compound, space group, system, theory, remark, result, experimental value
PdH2S4O14, "P21/c, #14", "(1 0 0) facet, top layer H, then O, from the bulk band edges", r2SCAN+rVV10, -, surface EA 5.58 eV, -
BaPuTi2O6, "Pmmm, #47", -, HSE, -, maximum absolute local magnetic moment on Pu (atomic-sphere integration) 4.66 Bohr magnetons; maximum absolute local magnetic moment on Ti (atomic-sphere integration) 0.34 Bohr magnetons, -
CsGe, "I41/acd, #142", -, r²SCAN, -, electron effective mass in the ab plane 0.66 m0; effective electron mass in the c direction 0.63 m0, -
Cs3La3UTe8, "R-3m, #166", -, r2SCAN+rVV10, -, average QTAIM charge of Cs 0.78 e; average QTAIM charge of La 1.76 e; average QTAIM charge of U 1.82 e; average QTAIM charge of Te -1.18 e, -
CaCu4In, "F-43m, #216", pressurized to 4 GPa, r2SCAN+rVV10, -, "near-Fermi-level density of states (DOS, window half-width ≈ 0.2 eV) 0.427 states/eV per atom", -
Ti0.6Sc0.26Si0.14O1.87 glass, -, -, r2SCAN+rVV10, a learned potential made the glass, density ρ 3.613 g/cc; Young's modulus E 114.257 GPa; average cation CN 5.486; bond length (mean) 1.954 Å; per-atom formation energy -3.367 eV/atom, -
CsCdPO4 (cesium cadmium orthophosphate), "P21, #4", -, r2SCAN shifted to the HSE06 gap, -, direct absorption onset at α = 1 μm⁻¹ 5.68 eV; theoretical optical absorption onset relative to Eg 0.97 eV; direct absorption onset at α = 10 μm⁻¹ 6.31 eV; direct absorption coefficient at 589 nm 0.00 per μm; theoretical maximum power conversion efficiency of a 0.5 μm thick solar cell from direct absorption 0.0 %, -
Sc5Ga3, "P63/mcm, #193", -, r2SCANh, -, E_f -0.60 eV/atom, formation enthalpy = -475 kJ/mol (by high-temperature direct synthesis calorimetry)
P42/mnm Bi2MgO6(100) on P21 HfZrO4(001) [ferroelectric hafnia (100)], -, -, r2SCAN+rVV10, -, work of separation per unit area 1.84 J m⁻²; minimum atom–atom distance between film and substrate 2.10 Å; interface dipole potential -1.59 eV, -
CaPd2AsP3, "Imm2, #44", "(001) biaxial strain, ε∥ = +2.4%, ε⊥ = 0", GGA-PBEsol, -, lowest q = 0 optical phonon frequency ν_opt (minus sign if imaginary) 18.19 cm⁻¹, -
SrFe3(CO3)4, "R3, #146", -, HSE, -, optical dielectric constant 2.98; refraction index 1.73; Δn 0.199; R (below Eg) 0.071; electronic contribution to the polarizability 20.7 Å³ per formula unit, -
Zr6Re6AlSi5, "P-62m, #189", -, r²SCAN, -, volume per atom 16.2 Å3/atom, -
SnAs3, Pmm2, -, r²SCAN, -, "near-Fermi-level density of states (DOS, window half-width ≈ 0.2 eV) 0.356 states/eV per atom", -
Pd2Au3Ga2, "C2/m, #12", -, r²SCAN, -, Pd 4d projected DOS at the Fermi level (states/eV per Pd atom) 0.21; Au 5d projected DOS at the Fermi level (states/eV per Au atom) 0.096; Ga 4s projected DOS at the Fermi level (states/eV per Ga atom) 0.11; Ga 4p projected DOS at the Fermi level (states/eV per Ga atom) 0.29, -
Y2IrGa8, P4/mmm, -, r²SCAN, -, plasma frequency 5.18 eV; rms electron group velocity at EF 7.69 ×10⁵ m/s; resistivity–mean free path product (ρλ) 14.9 ×10⁻¹⁶ Ω m²; smallest intraband plasma frequency 3.59 eV; ħω_p (max) 5.82 eV; resistivity scaling figure of merit ρλ for the best axis 12.1 ×10⁻¹⁶ Ω m², -
Ge (germanium), -, C–vacancy defect pair (C_Ge–V_Ge), HSE, -, "association energy (C_Ge (q = 0) + V_Ge (q = 0) ⇌ (C_Ge–V_Ge) (q = 0), energy released on pairing) 0.16 eV; association energy (C_Ge (q = 0) + V_Ge (q = -1) ⇌ (C_Ge–V_Ge) (q = -1), energy released on pairing) 0.14 eV; association energy (C_Ge (q = 0) + V_Ge (q = -2) ⇌ (C_Ge–V_Ge) (q = -2), energy released on pairing) 0.07 eV; association energy (C_Ge (q = 0) + V_Ge (q = -3) ⇌ (C_Ge–V_Ge) (q = -3), energy released on pairing) 0.04 eV", -